Computed values

With r2SCAN, we obtain for a-SiO₂/(Ce,La)O_x/a-HfO₂ (Ce:La = 50:50 in the interlayer) (remark: a learned potential made the glass) a threshold voltage shift of -0.572 V and a thickness increase of 2.98 Å.

Calculations on Se on the As site in wurtzite GaAs (No. 186) with HSE06 yield a donor level (+/0) above E_v of 1.34 eV and a donor level (+/0) below E_c of 0.00 eV. Experiment gives GaAs (F-43m) a defect level below the conduction band of 0.0059 eV (for Se, donor, As site) and a defect level below the conduction band of 0.006 eV (for Se, simple donor).

Calculations on YbBr2 (P-3m1) with LDA yield a theoretical band gap E_g of 0.55 eV.

With r2SCAN, we obtain for zircon-type BiVO₄ (-0.8% (100) biaxial strain) an atomic volume of 14.2 Å^3/atom. When unstrained BiVO4 (I41/amd) is measured, the volume is 14.63 Å³/atom (diffraction).

With r2SCAN + spin-orbit coupling, we obtain for tetragonal CsAgCl₂ a hole-band spin splitting of 0.00 meV, a valence-band spin-splitting strength α_v of 0.00 eV Å, a conduction-band spin splitting of 0.00 meV and a spin-splitting strength α in the conduction band of 0.00 eV Å.

With r2SCAN, we obtain for hexagonal Y(OH)₃ an energy above the ground-state hull of 0.0 meV/atom, an atomization energy per atom of 4.91 eV atom⁻¹ and a mass per unit volume of 3.85 g/cm³. When it is measured, the density is 3.81 g/cm³ (hexagonal).

With r2SCAN, we obtain for MgHfZn2 (P4/mmm) a theoretical E_gap with SO coupling of 0.00 eV.

Calculations on Sr2CaSn8 (C2/m) with r2SCAN yield an average net Bader charge per Sr atom of 1.37 e, an average net Bader charge per Ca atom of 1.38 e and an average net Bader charge per Sn atom of -0.51 e.

With vdW-DF2, we obtain for InSeS (C2/m) a formation energy from the elements of -0.46 eV atom⁻¹.

With r2SCAN, we obtain for LiCu₂AsS₄ (No. 121) a constant-volume specific heat (Cv, 298 K) of 0.530 J/(g K).

With r2SCAN, we obtain for the 193Ir Mössbauer parameters of La₂RhIrGe₄ (No. 38) an Ir isomer shift relative to Ir metal of 0.40 mm/s.

With r2SCAN + spin-orbit coupling, we obtain for NH4NaS (R-3m) a hole-band spin splitting of 0.00 meV, a valence-band spin-splitting strength α_v of 0.00 eV Å, a conduction-band spin splitting of 0.00 meV and a spin-splitting strength α in the conduction band of 0.00 eV Å.

Calculations on La₆N₃S₄Cl (No. 62) with r2SCAN yield an electron band mass of 1.30 m_0.

Calculations on hole-type charge carriers in ordered inverse spinel MgIn₂O₄ (No. 91) with r2SCAN + spin-orbit coupling yield a Seebeck coefficient at 600 K and a carrier concentration of 1e+18 cm⁻³ of 831 μV K⁻¹, a Seebeck coefficient at 600 K and a carrier concentration of 1e+19 cm⁻³ of 632 μV K⁻¹, a Seebeck coefficient at 600 K and a carrier concentration of 1e+20 cm⁻³ of 434 μV K⁻¹ and a Seebeck coefficient at 600 K and a carrier concentration of 1e+21 cm⁻³ of 238 μV K⁻¹.

Calculations on Ba₂Mn₂Sb₂O (No. 194) with r2SCAN+rVV10 yield a maximum on-site magnetic moment of 3.67 Bohr magnetons, a saturation magnetic polarisation J_s of 0.00 T and a magnetic energy difference ΔE = E_other − E_FM (lowest-energy other order) of -109 meV per magnetic atom.

With r2SCAN, we obtain for SrCa2RuH8 (P-3m1) (remark: the crystal is unstable) an energy cost of H₂ loss of 1.17 eV per molecule.